DFT results

Compound; Space group; Method; Result; experiment
LiH; Fm-3m; AM05; "Hill-averaged Poisson ratio 0.060; longitudinal sound speed in the polycrystalline material 10.95 km s⁻¹; transverse sound velocity v_t of the polycrystalline aggregate 7.491 km s⁻¹; θ_D from elastic constants 1208 K"; Poisson's ratio = 0.106 (isotropic average of measured elastic constants), longitudinal speed of sound = 10.05 km/s (polycrystal, 298 K, 7Li isotope, ultrasound), transverse speed of sound = 6.83 km/s (polycrystal, 298 K, 7Li isotope, Voigt average of single-crystal constants, ultrasound), Debye temperature = 953 K (0 to 300 K, calorimetric, 7LiH, average over temperature range)
ZnGa2SnO6; P-3m1; rVV10; Hill-averaged Poisson ratio 0.274; -
TiTaFeCo; #216; DFT-LDA; "Hill-averaged Poisson ratio 0.398; longitudinal sound speed in the polycrystalline material 5.142 km s⁻¹; transverse sound velocity v_t of the polycrystalline aggregate 2.113 km s⁻¹; θ_D from elastic constants 303.9 K"; -
ScZrNi2; #38; DFT (PBEsol); "Hill-averaged Poisson ratio 0.370; longitudinal sound speed in the polycrystalline material 5.157 km s⁻¹; transverse sound velocity v_t of the polycrystalline aggregate 2.341 km s⁻¹; θ_D from elastic constants 311.9 K"; -